DFT results

PBEsol run on zinc-blende ZnSe (F-43m), at 0.5 GPa finished: lattice constant a = 5.625 Å, density = 5.389 g/cm³, mean distance to the nearest neighbour = 2.435 Å, shortest distance from Zn to its first shell of neighbours = 2.435 Å, longest distance from Zn to its first shell of neighbours = 2.435 Å, change in volume = -0.723 %; vs measured: ZnSe (F-43m) at ambient pressure: a = 5.668 Å (300 K); ZnSe (zincblende, F-43m) at ambient pressure: density = 5.3 g/cm³ (300 K)
PET-OMAD-S (machine-learned potential) run on AlNi2Ti (Fm-3m) finished: shear modulus (Hill average) = 65.02 GPa, Young's modulus (Hill average) = 172.3 GPa, elastic constant C11 = 210.6 GPa, elastic constant C12 = 140.5 GPa, elastic constant C44 = 98.22 GPa, Poisson's ratio (Hill average) = 0.325; vs measured: AlNi2Ti (phase not stated): Young's modulus = 262.3 GPa (reaction phase in brazed joint, nanoindentation)
r2SCAN+U run on MnTlBr3 (Pnma) finished: density = 5.61 g/cm³, energy above competing phases = 29 meV/atom; vs measured: density = 5.73 g/cm³ (NH4CdCl3 type, 298 K, pycnometry)
HSE06 run on fergusonite TaYO4 (C2/c) finished: calculated band gap = 5.75 eV; vs measured: band gap = 5.0 eV (transmittance)
r2SCAN run on TlKF2 (R-3m) finished: lowest optical vibration = 40 cm⁻¹, width of negative permittivity between 30 and 330 cm⁻¹ = 113 cm⁻¹
PBEsol run on D022 Al3Nb (I4/mmm) finished: density = 4.609 g/cm³, mean distance to the nearest neighbour = 2.704 Å, lattice constant a = 3.823 Å, lattice constant c = 8.569 Å, mean distance from the Nb site to its 12 nearest neighbours = 2.815 Å; vs measured: a = 3.832, c = 8.597 Å (D0_22, polycrystal, about 0.9 at.% Ni dissolved, X-ray diffraction); Al3Nb (DO22, I4/mmm): density = 4.5 g/cm³ (approximate)
PET-MAD-S 1.6 (machine-learned potential) run on ordered Cd0.5Zn0.5Se (P-4m2) finished: volume = 25.6 Å³/atom
revPBE+D3(BJ) run on SnSSe (P3m1), nanosheet, 1 layer thick finished: cleavage energy = 0.62 J/m2
PBE0 run on rutile SnO2 (P42/mnm), -1% equibiaxial strain in (001) finished: calculated smallest direct gap = 3.589 eV; vs measured: unstrained SnO2 (P42/mnm): band gap = 3.6 eV (bulk)
PBE run on MoNbTi2 (Fm-3m) finished: net magnetic moment = 0.00 μB/atom
PBEsol run on Cu2Mg Laves phase finished: Poisson's ratio (Hill average) = 0.297, longitudinal speed of sound in a polycrystal = 5.326 km/s, transverse speed of sound in a polycrystal = 2.861 km/s, elastic Debye temperature = 395.1 K; vs measured: Debye temperature = 332 K (C15)
r2SCAN run on In2CdPt3 (P6/mmm) finished: density = 12.56 g/cm³, energy above competing phases = 23 meV/atom, cohesive energy = 4.35 eV/atom, states at Fermi level = 0.33 per eV per atom
r2SCAN run on SrS2C2N2 (C2/m) finished: energy above competing phases = 185 meV/atom
r2SCAN run on Ga2Ru3W (C2/m), NM calculation finished: volume = 14.0 Å³/atom
r2SCAN+U run on double perovskite ReMn2CoO6 finished: density = 7.03 g/cm³, energy above competing phases = 35 meV/atom
r2SCAN+rVV10 run on NaLi3N (P3m1) finished: density = 1.20 g/cm³, energy above competing phases = 56 meV/atom, cohesive energy = 2.47 eV/atom, states at Fermi level = 0.12 per eV per atom
r2SCAN run on IrThP (P3m1) finished: net magnetic moment = 0.00 μB/atom
r2SCAN, for the best-conducting or the mean polarisation run on Cu2KS2 (P-3m1) finished: energy of the lowest plasmon for the best-conducting or the mean polarisation = 1.73 eV
HSE06 run on CsAlTeSe (Immm) finished: calculated least direct gap = 3.20 eV
r2SCAN+D4 run on Bi2TeSe2 (R-3m) finished: formation energy = -0.39 eV/atom
r2SCAN run on BeCdTe2 (Pna21) finished: density = 5.54 g/cm³, energy above competing phases = 22 meV/atom, cohesive energy = 2.85 eV/atom
r2SCAN run on WVSi4 (Cmmm) finished: density of states within about 0.2 eV of the Fermi level = 0.303 states/eV per atom, shear modulus (Hill average) = 176.2 GPa, Young's modulus (Hill average) = 412.9 GPa, Drude plasma energy (mean over directions) = 3.869 eV, resistivity times mean free path, ρλ (mean over directions) = 16.98 10⁻¹⁶ Ω m², Poisson's ratio (Hill average) = 0.172
HSE06 run on LuLaO3 (Pnma) finished: volume = 14.7 Å³/atom
LDA run on TaSTe (R3m), sheet, 3 layers finished: cleavage energy = 0.28 J/m2